[DFT-PBEsol] CaPd2Ge2 (I4/mmm, tetragonal): near-Fermi-level density of states (DOS, window half-width ≈ 0.2 eV) = 0.522 states/eV per atom, Voigt–Reuss–Hill shear modulus = 29.73 GPa, polycrystalline Young's modulus (Hill) = 81.07 GPa, elastic modulus C11 = 141.2 GPa, elastic modulus C12 = 55.96 GPa, elastic modulus C13 = 89.52 GPa
[optB88-vdW] AgMgPdSn (F-43m), on the lattice of LiMgPdSn: near-Fermi-level density of states (DOS, window half-width ≈ 0.2 eV) = 0.253 states/eV per atom, average band velocity magnitude at E_F = 10.93 10⁵ m/s
[DFT-r2SCAN] rock-salt SnAs (Fm-3m): near-Fermi-level density of states (DOS, window half-width ≈ 0.2 eV) = 0.304 states/eV per atom, average band velocity magnitude at E_F = 15.26 10⁵ m/s, intraband plasma frequency ω_p (isotropic average) = 8.807 eV, directionally averaged resistivity–mean free path product = 9.620 10⁻¹⁶ Ω m²
[DFT-PBE] L12 Pd3Fe (Pm-3m, cubic), under biaxial strain of -1.2% in the (001) plane: near-Fermi-level density of states (DOS, window half-width ≈ 0.2 eV) = 0.853 states/eV per atom, average band velocity magnitude at E_F = 3.104 10⁵ m/s, spin polarization around the Fermi energy = -47.13 %, largest local magnetic moment (spin contribution) = 3.293 μ_B; vs expt.: unstrained Pd3Fe (Cu3Au type, Pm-3m): ordered moment 2.73 μB (for Fe, 300 K, neutron diffraction and magnetization)
[DFT-r2SCAN] TiP2 (titanium diphosphide) (P6/mmm, hexagonal): near-Fermi-level density of states (DOS, window half-width ≈ 0.2 eV) = 0.915 states/eV per atom, average band velocity magnitude at E_F = 4.675 10⁵ m/s
[DFT (LDA)] SnGe (P-3m1): near-Fermi-level density of states (DOS, window half-width ≈ 0.2 eV) = 0.240 states/eV per atom, average band velocity magnitude at E_F = 4.892 10⁵ m/s
[DFT-PBEsol] δ′-niobium nitride (P63/mmc, hexagonal), under biaxial strain of -1% in the (0001) plane: near-Fermi-level density of states (DOS, window half-width ≈ 0.2 eV) = 0.190 states/eV per atom, average band velocity magnitude at E_F = 4.668 10⁵ m/s, intraband plasma frequency ω_p (isotropic average) = 3.373 eV, ω_p (basal plane) = 3.162 eV, unscreened plasma frequency along c = 3.760 eV, directionally averaged resistivity–mean free path product = 21.71 10⁻¹⁶ Ω m²; vs expt.: NbN (Fm-3m): plasma energy 9.15 eV (film, Drude-Lorentz fit to a published dielectric function), plasma energy 10.6 eV (film, ellipsometry)
[DFT-PBE] WHfN2 (P-6m2, hexagonal), fixed WMoN2 cell: near-Fermi-level density of states (DOS, window half-width ≈ 0.2 eV) = 0.178 states/eV per atom, average band velocity magnitude at E_F = 2.903 10⁵ m/s
[DFT-r2SCAN] Pb2ZrNbO6 (P4mm, tetragonal), under biaxial strain of -1.2% in the (001) plane: near-Fermi-level density of states (DOS, window half-width ≈ 0.2 eV) = 0.259 states/eV per atom, total energy per atom referenced to zero strain = 2.844 meV/atom, mean biaxial stress (tension positive) = -2.495 GPa
[DFT (LDA)] Ge2InGaTe5 (P3m1, trigonal): near-Fermi-level density of states (DOS, window half-width ≈ 0.2 eV) = 0.368 states/eV per atom
[DFT-PBEsol] hexagonal tungsten carbide, under biaxial strain of +1.5% in the (10-10) plane: near-Fermi-level density of states (DOS, window half-width ≈ 0.2 eV) = 0.138 states/eV per atom, intraband plasma frequency ω_p (isotropic average) = 3.139 eV, directionally averaged resistivity–mean free path product = 27.89 10⁻¹⁶ Ω m², total energy per atom referenced to zero strain = 12.56 meV/atom, mean biaxial stress (tension positive) = 13.01 GPa
[DFT-r2SCAN] Li3Au (Fm-3m, cubic), [001] axis strained by +3%, remaining dimensions unchanged: near-Fermi-level density of states (DOS, window half-width ≈ 0.2 eV) = 0.304 states/eV per atom, average band velocity magnitude at E_F = 7.850 10⁵ m/s, intraband plasma frequency ω_p (isotropic average) = 6.000 eV, ω_p (basal plane) = 5.989 eV, unscreened plasma frequency along c = 6.021 eV, total energy per atom referenced to zero strain = 1.670 meV/atom
[DFT-PBEsol] TiSe (titanium monoselenide) (Pnma, orthorhombic), (100) slab, slab thickness = 9.6 Å (remark: doubtful: the cells may differ in a second way, such as a distortion that only some of them made, so their differences needn't come from the stated change): near-Fermi-level density of states (DOS, window half-width ≈ 0.2 eV) = 0.807 states/eV per atom
[WC+SOC] YPt5 (P6/mmm): near-Fermi-level density of states (DOS, window half-width ≈ 0.2 eV) = 0.709 states/eV per atom
[DFT-PBE] TiAgAl2 (P4/mmm): near-Fermi-level density of states (DOS, window half-width ≈ 0.2 eV) = 0.565 states/eV per atom, average band velocity magnitude at E_F = 3.703 10⁵ m/s
[DFT-PBEsol] TiW2 (I4/mmm, tetragonal): near-Fermi-level density of states (DOS, window half-width ≈ 0.2 eV) = 0.937 states/eV per atom, average band velocity magnitude at E_F = 4.466 10⁵ m/s, intraband plasma frequency ω_p (isotropic average) = 6.429 eV, ω_p (basal plane) = 7.150 eV, unscreened plasma frequency along c = 4.666 eV, directionally averaged resistivity–mean free path product = 6.601 10⁻¹⁶ Ω m²
[DFT-PBEsol] ThCr2Si2-type BaPd2As2: near-Fermi-level density of states (DOS, window half-width ≈ 0.2 eV) = 0.433 states/eV per atom, intraband plasma frequency ω_p (isotropic average) = 4.730 eV, ω_p (basal plane) = 4.258 eV, unscreened plasma frequency along c = 5.554 eV, directionally averaged resistivity–mean free path product = 14.47 10⁻¹⁶ Ω m², bulk resistivity × MFP, basal plane = 17.12 10⁻¹⁶ Ω m²
[DFT-PBEsol] CrTaC2 (R-3m, rhombohedral), (10-10) slab, slab thickness = 3.6 Å: near-Fermi-level density of states (DOS, window half-width ≈ 0.2 eV) = 0.628 states/eV per atom, spin polarization around the Fermi energy = 25.22 %, largest local magnetic moment (spin contribution) = 1.171 μ_B
[PW91+SOC] alpha-Sn (Fd-3m), -2% uniaxial strain along [111]: near-Fermi-level density of states (DOS, window half-width ≈ 0.2 eV) = 0.070 states/eV per atom
[PBE+D3(BJ)] B2AlPSb2 (I-4m2, tetragonal): near-Fermi-level density of states (DOS, window half-width ≈ 0.2 eV) = 0.237 states/eV per atom
[DFT (LDA)] AuCu3-type YIn3 (Pm-3m): near-Fermi-level density of states (DOS, window half-width ≈ 0.2 eV) = 0.438 states/eV per atom, average band velocity magnitude at E_F = 7.163 10⁵ m/s
[DFT-PBE] HfTi2C2N (P-3m1): near-Fermi-level density of states (DOS, window half-width ≈ 0.2 eV) = 0.238 states/eV per atom
[DFT (LDA)] face-centered cubic iridium: near-Fermi-level density of states (DOS, window half-width ≈ 0.2 eV) = 0.881 states/eV per atom, average band velocity magnitude at E_F = 8.165 10⁵ m/s, intraband plasma frequency ω_p (isotropic average) = 10.95 eV, directionally averaged resistivity–mean free path product = 3.607 10⁻¹⁶ Ω m²; vs expt.: Ir (Fm-3m): product of resistivity and mean free path 3.8 10⁻¹⁶ Ω m² (film, 295 K, by Fuchs' model, Fuchs-Sondheimer fit of resistivity against thickness)
[DFT (LDA)] Ta2WS6 (Cm), sheet, 2 layers: near-Fermi-level density of states (DOS, window half-width ≈ 0.2 eV) = 0.545 states/eV per atom
[DFT-r2SCAN] Pd (palladium) (Fm-3m, cubic), uniaxial strain ∥ [001]: +1.2%: near-Fermi-level density of states (DOS, window half-width ≈ 0.2 eV) = 2.057 states/eV per atom, average band velocity magnitude at E_F = 2.916 10⁵ m/s, intraband plasma frequency ω_p (isotropic average) = 7.248 eV, ω_p (basal plane) = 7.244 eV, unscreened plasma frequency along c = 7.255 eV, directionally averaged resistivity–mean free path product = 4.479 10⁻¹⁶ Ω m²; vs expt.: unstrained Pd (Fm-3m): plasma energy 6.5 eV (crystalline, Drude fit), plasma energy 6.5 eV (crystalline, Drude range up to 0.16 eV, damping 0.16 eV, optical)
[r2SCAN+SOC] NbPt (P63/mmc, hexagonal), fixed NbCu cell: near-Fermi-level density of states (DOS, window half-width ≈ 0.2 eV) = 0.885 states/eV per atom, average band velocity magnitude at E_F = 3.623 10⁵ m/s
[DFT-PBEsol] TiAl (titanium aluminide) (I41/amd, tetragonal): near-Fermi-level density of states (DOS, window half-width ≈ 0.2 eV) = 0.557 states/eV per atom, average band velocity magnitude at E_F = 3.081 10⁵ m/s, intraband plasma frequency ω_p (isotropic average) = 2.788 eV, ω_p (basal plane) = 2.634 eV, unscreened plasma frequency along c = 3.072 eV, directionally averaged resistivity–mean free path product = 22.51 10⁻¹⁶ Ω m²
[DFT (LDA)] TaWN (P4/nmm): near-Fermi-level density of states (DOS, window half-width ≈ 0.2 eV) = 0.242 states/eV per atom
[DFT-PBEsol] ordered Zr0.75Hf0.25N (Cmmm, orthorhombic): near-Fermi-level density of states (DOS, window half-width ≈ 0.2 eV) = 0.332 states/eV per atom, Voigt–Reuss–Hill shear modulus = 160.9 GPa, polycrystalline Young's modulus (Hill) = 403.4 GPa, Poisson's ratio from the Hill-averaged bulk and shear moduli = 0.253, polycrystalline longitudinal sound velocity = 7.351 km s⁻¹, v_t (polycrystal) = 4.225 km s⁻¹
[DFT-PBEsol] beta-brass (CuZn) (Pm-3m, cubic): near-Fermi-level density of states (DOS, window half-width ≈ 0.2 eV) = 0.244 states/eV per atom, average band velocity magnitude at E_F = 12.89 10⁵ m/s, intraband plasma frequency ω_p (isotropic average) = 9.722 eV, directionally averaged resistivity–mean free path product = 7.083 10⁻¹⁶ Ω m²
[DFT-r2SCAN] CoRuAl2 (P4/mmm, tetragonal), uniaxial strain ∥ [001]: -3%: near-Fermi-level density of states (DOS, window half-width ≈ 0.2 eV) = 0.520 states/eV per atom, average band velocity magnitude at E_F = 4.172 10⁵ m/s
[DFT-PBEsol] ordered Sn0.25Si0.75 (P-4m2, tetragonal), fixed GeSi3 cell: near-Fermi-level density of states (DOS, window half-width ≈ 0.2 eV) = 0.032 states/eV per atom